DFT results

crystal & symmetry & theory & remark & result & measured \\
\hline
InGeMoO$_{6}$ & P4$_{2}$nm, tetragonal & r2SCAN+U & - & pressure coefficient of the band gap dE_g/dP 2.7 meV/GPa; computed dE_g/d ln V -0.62 eV; computed hydrostatic deformation potential of the lowest direct gap (dE/d ln V) -0.61 eV; log-log slope of magnetic moment versus volume 0.52; bulk modulus −V(∂P/∂V) 230 GPa & - \\
Ba$_{3}$Fe$_{2}$IrO$_{9}$ & P$\bar{3}$m1, trigonal & r2SCAN+U & - & pressure coefficient of the band gap dE_g/dP -6.8 meV/GPa; computed dE_g/d ln V 0.96 eV; computed hydrostatic deformation potential of the lowest direct gap (dE/d ln V) 0.96 eV; log-log slope of magnetic moment versus volume 0.03; bulk modulus −V(∂P/∂V) 141 GPa & - \\
HoAl$_{3}$C$_{3}$ & P6$_{3}$/mmc, hexagonal & r²SCAN & 4f levels left out & pressure coefficient of the band gap dE_g/dP -10.4 meV/GPa; computed dE_g/d ln V 1.77 eV; computed hydrostatic deformation potential of the lowest direct gap (dE/d ln V) 1.93 eV; bulk modulus −V(∂P/∂V) 170 GPa & - \\
rhombohedral LaGaO$_{3}$ & R$\bar{3}$c, rhombohedral & r²SCAN & - & pressure coefficient of the band gap dE_g/dP 61.4 meV/GPa; computed dE_g/d ln V -11.5 eV; computed hydrostatic deformation potential of the lowest direct gap (dE/d ln V) -12.1 eV; bulk modulus −V(∂P/∂V) 187 GPa & LaGaO3 (Pnma): bulk modulus 172 GPa (isothermal equation of state from diffraction to 2.2 GPa) \\